| Compound | Space group | System | Theory | Volume [Å³ per atom] | measured |
|---|---|---|---|---|---|
| CuZnSi4O10 | No. 130 | - | r2SCAN+U | 11.8 | - |
| GaSeF | No. 12 | - | HSE06+D3(BJ) | 18.7 | - |
| Hf5MoFe4 | P4/mmm | - | r²SCAN | 15.9 | - |
| ZrInGa2 | No. 119 | - | GGA-PBEsol | 18.5 | - |
| BiGeTe3 | No. 162 | - | optB86b-vdW | 33.7 | - |
| Ag5Al6 | Immm | at 1.5 GPa | GGA-PBEsol | 16.5 | - |
| Mo2N | No. 194 | - | revTPSS | 12.0 | Mo2N (I41/amd): volume 11.76 Å³/atom (diffraction) |
| Al4N2PSb | R3m | - | r2SCAN+rVV10 | 16.3 | - |
| RhSF | No. 10 | - | r²SCAN | 16.5 | - |
| Ag2CuZnF6 | P21/c | - | r²SCAN | 12.4 | - |
| Ca2YMgS4 | P2/m | - | r²SCAN | 21.2 | - |
| BaGeB2S6 | No. 1 | - | r²SCAN | 19.9 | - |
| Ti3Si4C7 | No. 160 | biaxially strained by -2% in the (10-10) plane | HSE | 11.1 | - |
| Mg3ZnSe4 | I-42m | - | r²SCAN | 25.4 | - |
| Y2O2(CO3) | No. 15 | - | r²SCAN | 12.1 | - |
| InGaAl2P4 | Amm2 | -0.5% biaxial strain in the (001) plane | GGA-PBEsol | 21.4 | - |
| ordered Hf0.5Ti0.5PdCuAl | No. 115 | - | PET-MAD-S 1.6 (machine-learned potential) | 14.9 | - |
| ordered PbHf0.5Ti0.5O3 | No. 225 | - | DFT-LDA | 12.7 | - |
| Ba2WO5 | Pnma | +1.5% biaxial strain in the (001) plane | r²SCAN | 15.7 | - |
| Sr2Ni3 | P-3m1 | - | AM05 | 24.4 | - |
| V9O17 | P-1 | +0.75% biaxial strain in the (001) plane | GGA-PBEsol | 9.8 | unstrained V9O17 (P-1): volume 9.96 Å³/atom (diffraction) |
| V2Co3Ga | No. 65 | - | r²SCAN | 12.0 | - |
| ZnN4H8Cl2 | No. 12 | - | r2SCAN+rVV10 | 9.2 | volume 9.44 Å³/atom (diffraction) |
| V3Mo5 | No. 123 | - | r²SCAN | 14.6 | - |